Formula; Space group; System; Theory; Result; observed
Mg4Pt2InGa; P-6m2; -; r2SCAN meta-GGA; calculated band gap with SOC 0.00 eV; -
HfPd5Al; P4/mmm, #123; -; r2SCAN meta-GGA; calculated band gap with SOC 0.00 eV; -
BaPdScTe3; P21/m; -; HSE06 hybrid DFT; calculated band gap with SOC 0.00 eV; -
BaAgInBi2; I-4m2, #119; -; HSE06 hybrid DFT; calculated band gap with SOC 0.00 eV; -
PuPtGe; Imm2, #44; -; r2SCAN meta-GGA; calculated band gap with SOC 0.00 eV; -
(LuxIn1−x)2Si2O7 (x = 0.1); C2/m, #12; random-alloy phase; HSE06 hybrid DFT; "calculated band gap with SOC 4.80 eV; calculated lowest direct bandgap 4.87 eV; calculated band-gap bowing 0.57 eV; band gap bowing with SOC 1.06 eV"; -
BiV5O10; C2/m, #12; -; HSE06 hybrid DFT; calculated band gap with SOC 0.93 eV; -
CaGe5Br12; C2/m; -; HSE06 hybrid DFT; calculated band gap with SOC 3.00 eV; -
CuAgSb; F-43m, #216; -; r2SCAN meta-GGA; calculated band gap with SOC 0.00 eV; -
LaIrPtSi2; P4/nmm, #129; -; r2SCAN meta-GGA; calculated band gap with SOC 0.00 eV; -
UOTe (uranium oxytelluride); P4/nmm, #129; -; r2SCAN meta-GGA; calculated band gap with SOC 0.00 eV; band gap = 0 eV (a metal, no gap)
Sr2PtBiN; P4/mmm, #123; -; HSE06 hybrid DFT; calculated band gap with SOC 0.00 eV; -
LiMg15Al2Te18; P-1, #2; -; HSE06 hybrid DFT; calculated band gap with SOC 2.87 eV; -
VMn3Ir4; Pmmm, #47; -; r2SCAN meta-GGA; calculated band gap with SOC 0.00 eV; -
AgSn4Te5; I4/mmm, #139; -; r2SCAN+rVV10; calculated band gap with SOC 0.00 eV; -
TlNi3ScHf3Te8; P3m1, #156; -; HSE06 hybrid DFT; calculated band gap with SOC 0.49 eV; -
CaPt2Ga2; P4/nmm; -; r2SCAN meta-GGA; calculated band gap with SOC 0.00 eV; -
Pd6InSb; P-6m2, #187; -; HSE06 hybrid DFT; calculated band gap with SOC 0.00 eV; -
V2RhPt9; P4/mmm, #123; -; r2SCAN meta-GGA; calculated band gap with SOC 0.00 eV; -
Mg7Au2Ga; P3m1, #156; -; r2SCAN meta-GGA; calculated band gap with SOC 0.00 eV; -
Cu2SbTe; P-6m2, #187; -; r2SCAN meta-GGA; calculated band gap with SOC 0.00 eV; -
BiSnIrO6; P-31c, #163; -; r2SCAN meta-GGA; calculated band gap with SOC 0.00 eV; -
Na20Ag4PbGe7Se28; P1; -; HSEsol; "calculated band gap with SOC 1.72 eV; theoretical density 4.15 g/cm^3; energy relative to competing phases 11 meV per atom"; -
Cu3SnO4; I-42m, #121; -; r2SCAN+U; calculated band gap with SOC 0.00 eV; -